{"compound": "Cd3ZnTe4", "space_group": "I-42m", "system": "Fe on Zn's site, in the growth that favours it most", "method": "r2SCAN+rVV10 with HSE06 band edges", "formation energy (EF = Eg/2) [eV]": 0.39}
{"compound": "PbCr5S8", "space_group": "C2/m", "method": "r2SCAN", "occupied S 3p band centre relative to EF [eV]": -4.32}
{"compound": "Sc5TiRu6", "space_group": "Cmmm, no. 65", "method": "r2SCAN", "distance between the nearest titanium and ruthenium atoms [Å]": 2.68, "distance between the nearest scandium and ruthenium atoms [Å]": 2.71}
{"compound": "P63/mmc Ru2B3(10-11) on Fm-3m SrSe(100)", "method": "r2SCAN+rVV10", "minimum atom–atom distance between film and substrate [Å]": 2.45, "potential step due to the interface dipole [eV]": 1.51}
{"compound": "Sr2Ca2Mn3TiO12", "space_group": "Pm, no. 6", "method": "r2SCAN+U", "elastic stiffness C44 [GPa]": 122, "elastic stiffness C55 [GPa]": 115, "elastic stiffness C66 [GPa]": 118, "elastic stiffness C15 [GPa]": 3.9, "elastic stiffness C25 [GPa]": 2.6, "elastic stiffness C35 [GPa]": 1.0}
{"compound": "Zn3B7As2N7", "space_group": "P3, no. 143", "method": "r2SCAN", "heat of formation [eV atom⁻¹]": -0.98}
{"compound": "CsSc(SeO3)2", "space_group": "Pnma", "system": "on the r2SCAN structure", "method": "HISS", "calculated smallest direct band-gap energy Eg,dir [eV]": 6.64, "experiment": "optical gap 5.2 eV (298 K, UV-vis diffuse reflectance)"}
{"compound": "Cs2CeFe2O6", "space_group": "R-3m", "method": "r2SCAN+U", "zz component of the Cs electric-field-gradient tensor in its principal axis system [×10²¹ V/m²]": 5.38, "EFG asymmetry parameter η at the Cs site": 0.00, "size of the Cs NMR quadrupolar coupling CQ [MHz]": 0.446, "highest-frequency Cs NQR line [MHz]": 0.096, "zz component of the Fe electric-field-gradient tensor in its principal axis system [×10²¹ V/m²]": 26.1, "EFG asymmetry parameter η at the Fe site": 0.00}
{"compound": "ordered Hf0.5Ti0.5Pd2", "space_group": "P4/mmm, no. 123", "method": "PET-OMat-S (machine-learned potential)", "total energy with respect to the Cmmm-ordered phase [meV per atom]": 0.626}
{"compound": "Tl3InU2Se6", "space_group": "C2/m, no. 12", "method": "r2SCAN+rVV10", "heat of formation [eV atom⁻¹]": -1.00}
{"compound": "Cd4Al6MoO16", "space_group": "I-43m, no. 217", "system": "negative charge carriers (e⁻)", "method": "HSE06 + spin-orbit coupling", "Seebeck coefficient S at T = 900 K and doping concentration 1e+18 cm⁻³ [μV K⁻¹]": -552, "Seebeck coefficient S at T = 900 K and doping concentration 1e+19 cm⁻³ [μV K⁻¹]": -354, "Seebeck coefficient S at T = 900 K and doping concentration 1e+20 cm⁻³ [μV K⁻¹]": -170}
{"compound": "YHf2ZrN4", "space_group": "Imma, no. 74", "method": "r2SCAN", "real part of the dielectric function at 633 nm": -10, "optical dielectric constant (imaginary part, 633 nm)": 1.8}